Computed values

* Ta2VTiC2 (P3m1): DFT (PBEsol) theoretical electronic band gap 0.00 eV
* Li2ZnSiO4 (#7): DFT (r2SCAN) theoretical electronic band gap 4.67 eV
* rock-salt CaS (Fm-3m), -1.6% biaxial strain in the (111) plane: PBE0@PBE theoretical electronic band gap 4.07 eV [measured: unstrained CaS (NaCl structure, Fm-3m): band gap 4.43 eV (2 K, indirect, X-Gamma)]
* Sr2TaVO6 (#12): DFT (PBE) theoretical electronic band gap 0.00 eV
* BNH2 (Cmc21): hybrid DFT (HSE06) theoretical electronic band gap 6.81 eV
* Au, 8 GPa: DFT (PBEsol) theoretical electronic band gap 0.00 eV [measured: Au (Fm-3m) at ambient pressure: band gap 0 eV (a metal, no gap)]
* L12 ScAl3, 10 GPa: LAK theoretical electronic band gap 0.00 eV
* zinc-blende HgS, 2 GPa: DFT (PBEsol) theoretical electronic band gap 0.00 eV [measured: HgS (F-43m): optical gap 0.54 eV (film, absorption edge from transmission and reflection)]
* RbNaBaH4 (#107), start: r²SCAN: GW (G₀W₀@r2SCAN) theoretical electronic band gap 5.54 eV
* alpha-GeTe, (11-20) slab, slab thickness = 8.3 Å: DFT (PBEsol) theoretical electronic band gap 0.52 eV [measured: bulk GeTe (R3m): optical gap 0.5 eV]
* Li2UMo2O10 (#2): hybrid DFT (HSE06) theoretical electronic band gap 4.62 eV
* YAl3Ga2N6 (#156): GW (G₀W₀@PBEsol) theoretical electronic band gap 1.54 eV
* NaTh2O3F3 (#143): hybrid DFT (HSE06) theoretical electronic band gap 5.97 eV
* LaNiP (#194): hybrid DFT (HSE06) theoretical electronic band gap 0.00 eV
* CaSn2As2 (P-3m1): hybrid DFT (HSE06) theoretical electronic band gap 0.00 eV
* InGa2P3 (I-4m2), on the lattice of InAl2P3: DFT (PBEsol) theoretical electronic band gap 1.10 eV
* Cs2K4HgS3 (#160): r2SCAN+rVV10 theoretical electronic band gap 1.30 eV
* Ge2TeCl2 (#164): r2SCAN+rVV10 theoretical electronic band gap 1.72 eV
* BaYCuTe3 (#63): DD-r2SCANH with spin-orbit coupling theoretical electronic band gap 1.22 eV
* Rb2HfF6 (#164): PBE0 theoretical electronic band gap 10.07 eV
* Li3InTe2I2 (#166): hybrid DFT (HSE06) theoretical electronic band gap 0.76 eV
* SnGeSeTe (Pm), sheet, 1 layer: HSE06@PBE theoretical electronic band gap 0.72 eV
* ZnSO4 (#20): hybrid DFT (HSE06) theoretical electronic band gap 6.54 eV
* cubic perovskite CsCaF3 (Pm-3m): GW (G₀W₀@PBE) theoretical electronic band gap 10.52 eV